RbFeMo<sub>2</sub>O<sub>8</sub> (No. 147) by r2SCAN+U -> C<sub>11</sub> 43.9 GPa, C<sub>12</sub> -14.3 GPa, C<sub>13</sub> 12.1 GPa, C<sub>33</sub> 29.5 GPa, C<sub>44</sub> 20.4 GPa, C<sub>14</sub> 1.1 GPa
MgCrO<sub>4</sub> (No. 63) by HSE06+BSE -> binding energy of the lowest zero-momentum exciton 2.165 eV, photon energy of the first optically allowed exciton resonance 2.121 eV
Sc<sub>3</sub>In<sub>3</sub>AlN<sub>7</sub> (No. 160) by LAK (remark: doubtful: it includes the strain energy of another functional's geometry) -> formation energy per atom -1.00 eV atom⁻¹
hexagonal BN (0001)/monoclinic CaGa<sub>4</sub>O<sub>7</sub> (20-1) interface by r2SCAN+rVV10 -> work of separation 0.293 J m-2, smallest cross-interface atomic separation 2.38 Å, interface dipole potential step ΔV -0.992 eV
Ag<sub>2</sub>CuAlSe<sub>4</sub> (No. 82) by r2SCAN (remark: metallic, and in good metals electrons carry most of the heat) -> B/G 7.95, compressional wave velocity 3.64 km/s, S-wave velocity V<sub>S</sub> 1.19 km/s, average sound speed v<sub>avg</sub> 1.36 km/s, θ<sub>Debye</sub> 141 K, minimum lattice contribution to the thermal conductivity 0.41 W m⁻¹ K⁻¹
Cs<sub>2</sub>MgI<sub>3</sub>Br (No. 71) by r2SCAN+rVV10 -> valence-band separation E<sub>v1</sub> − E<sub>v2</sub> 0.01 eV
UCoSn (No. 189) by r2SCAN -> plasma frequency 1.93 eV, √⟨v_F²⟩ 2.53 ×10⁵ m/s, resistivity–mean free path product (ρλ) 38.2 ×10⁻¹⁶ Ω m², lowest free-carrier plasma energy 1.62 eV, largest intraband plasma frequency 2.44 eV, product of resistivity and electron mean free path along the most favourable axis 26.6 ×10⁻¹⁶ Ω m²
MgHg2CdTe4 (I-42m), at 300 K by r2SCAN+rVV10 -> lattice thermal conductivity 0.70 W m⁻¹ K⁻¹, phonon thermal conductivity of the isotopically pure crystal 0.70 W m⁻¹ K⁻¹, lattice thermal conductivity at a grain size of 100 nm 0.52 W m⁻¹ K⁻¹, phonon thermal diffusivity 0.60 mm²/s, constant-volume heat capacity 1.17 MJ/(m³ K), heat-capacity-weighted anharmonic phonon linewidth as a percentage of frequency 6.1
Sr<sub>2</sub>ZnAs<sub>2</sub> (No. 36) by r2SCAN+rVV10 -> P<sub>s</sub> 11.0 μC/cm2, barrier height for polarisation switching, upper bound 63.3 meV per atom, upper bound on the polar well depth 63.3 meV per atom, upper bound on the ideal switching field 46.0 MV/cm, nonpolar reference energy per atom above the polar state 63.3 meV per atom
NaH<sub>3</sub>O<sub>2</sub> (No. 61), free-standing 2D crystal, 2L by r2SCAN+D3(BJ) -> cleaving energy 0.42 J m-2
Ca<sub>2</sub>Zr<sub>7</sub>O<sub>16</sub> (No. 148), valence-band holes by r2SCAN with spin–orbit coupling -> (S²σ/τ)_max at room temperature 6.6 ×10¹⁰ W/(m K² s), (S²σ/τ)_max at T = 600 K 12 ×10¹⁰ W/(m K² s), (S²σ/τ)_max at T = 900 K 15 ×10¹⁰ W/(m K² s)
MgZr<sub>2</sub>Al (No. 123) by r2SCAN -> Re ε<sub>r</sub> at 633 nm wavelength -1.3, imaginary part of the dielectric constant at a wavelength of 633 nm 20
Cd<sub>3</sub>Mg<sub>3</sub>S<sub>2</sub>Se<sub>4</sub> (No. 164) by PBEsol -> min. optical phonon freq. at Γ (imag. as negative) 44.22 1/cm
PbUO<sub>4</sub> (No. 57), antisite U on the Pb sublattice (UPb) by r2SCAN with HSE06 band edges (remark: further charges may be stable) -> trap level E<sub>t</sub> − E<sub>v</sub> (4+/3+) 0.78 eV, trap depth E<sub>c</sub> − E<sub>t</sub> (4+/3+) 2.35 eV, trap level E<sub>t</sub> − E<sub>v</sub> (3+/2+) 1.55 eV, trap depth E<sub>c</sub> − E<sub>t</sub> (3+/2+) 1.59 eV, trap level E<sub>t</sub> − E<sub>v</sub> (2+/+) 1.77 eV, trap depth E<sub>c</sub> − E<sub>t</sub> (2+/+) 1.37 eV
Er<sub>2</sub>GeCl<sub>2</sub> (No. 164) by r2SCAN+rVV10 (remark: 4f levels left out) -> computed minimum direct band gap 0.68 eV
Y8SnGe3Te4 (R-3m) by r2SCAN+rVV10 -> percentage of solar radiation absorbed by an opaque slab 61 %, visible light transmittance of a 10 nm film 40 %, spectral width of the hyperbolic regime 0.00 eV, avg. Im ε<sub>inter</sub> for λ from 800 to 2500 nm 12
rock salt HfN by r2SCAN -> ρ<sub>calc</sub> 13.80 g/cm^3, energy relative to competing phases 39 meV per atom, E<sub>coh</sub> 7.45 eV atom⁻¹, density of states at the Fermi level 0.30 per eV per atom [experiment: density 13.84 g/cm³ (fcc, theoretical density), cohesive energy 7.99 eV per atom (NaCl type)]
TiCr2S6 (C2/m), +1.5% uniaxial strain along [010] by HSE06 -> magnetization M 0.51 Bohr magnetons per atom
cubic ZnO<sub>2</sub>, N dopant on an O site (NO), assuming phase equilibrium with the bulk decomposition products by r2SCAN with HSE06 band edges -> formation energy for E<sub>F</sub> in the middle of the band gap 3.21 eV
ordered Sb<sub>2</sub>Se<sub>1.5</sub>S<sub>1.5</sub> (No. 26) by r2SCAN+rVV10 shifted to the HSE06 gap -> computed energy difference ΔE (absorption onset minus band gap) 0.11 eV, direct absorption onset at α = 10 μm⁻¹ 2.03 eV, direct optical absorption coefficient α at λ = 589 nm 10 per μm, ideal solar cell efficiency for a 0.5 μm thick absorber with direct absorption only 27.6 %
YRh<sub>2</sub>B (No. 180) by r2SCAN -> R at λ = 450 nm 47 %, R at λ = 550 nm 52 %, R at λ = 633 nm 53 %, R at λ = 650 nm 52 %
LaPd<sub>2</sub>Al<sub>9</sub> (No. 141) by r2SCAN -> spectral width of the hyperbolic regime 0.00 eV, avg. Im ε<sub>inter</sub> for λ from 800 to 2500 nm 69
Na2ScInSi4O12 (C2) by r2SCAN -> density of states effective mass for electrons 0.51 mₑ, conduction-band effective DOS at room temperature 9e+18 cm^-3, ΔE to next CB 0.70 eV, hole effective mass m<sub>h</sub>* 5.3 mₑ, m*<sub>DOS</sub>,h 7.1 mₑ, effective density of states at the valence band edge at room temperature 4.8e+20 cm^-3
HfO<sub>2</sub> (No. 137), O 1s core level by HSE06 -> core-level binding energy referenced to the VBM 526.39 eV
ordered AgAlSe<sub>1.5</sub>S<sub>0.5</sub> (No. 5), S-site vacancy (VS) by r2SCAN with HSE06 band edges -> ZPL (h⁺ capture at q = -1) 2.23 eV, d<sub>FC</sub> (hole capture, initial charge state -1) 0.34 eV, average vibrational quantum for hole capture by a center of charge -1 24 meV, Huang–Rhys factor S (lower bound, hole capture, q = -1) 14.3, ΔE<sub>b</sub> (classical, nonradiative hole capture, q = -1) 2.62 eV, peak emission energy E<sub>em</sub> for hole capture at charge -1 (if radiative) 1.89 eV
FeTiSbO<sub>6</sub> (No. 102) by HSE06 -> computed minimum direct band gap 3.15 eV, computed band-gap energy (incl. SOC) 3.15 eV
As<sub>2</sub>Se<sub>3</sub> (No. 62) by HSE06+D3 -> average volume per atom 22.9 A^3/atom [experiment: As2Se3 (P21/c): volume 25.93 Å³/atom (diffraction)]
WRu<sub>3</sub> (No. 25) by MACE-MPA-0 (machine-learned potential) -> bulk elastic modulus 334 GPa
K2ZrI4Cl2 (C2/m) by r2SCAN+rVV10 -> electric field gradient V<sub>zz</sub> at K -0.83 ×10²¹ V/m², quadrupole asymmetry parameter for potassium 0.21, K quadrupolar coupling constant C<sub>Q</sub> (absolute value) 1.21 MHz, position of the highest-frequency peak in the potassium NQR spectrum 0.609 MHz, electric field gradient V<sub>zz</sub> at Zr -9.17 ×10²¹ V/m², quadrupole asymmetry parameter for zirconium 0.03
cubic SrF<sub>2</sub> (111)/cubic SrN<sub>2</sub>O<sub>6</sub> (111) interface by r2SCAN+rVV10 with HSE06 band edges -> valence-band edge of SrF<sub>2</sub> above that of SrN<sub>2</sub>O<sub>6</sub> -0.153 eV, conduction-band edge of SrF<sub>2</sub> above that of SrN<sub>2</sub>O<sub>6</sub> 3.14 eV
ZrSn2S2Se4 (C2/m), sheet, 1 layer by mTASK -> surface ionization potential (IP) 6.27 eV
LiGaSSe (Cm) by HSE06+D3(BJ) -> computed E<sub>g</sub> (direct) 1.724 eV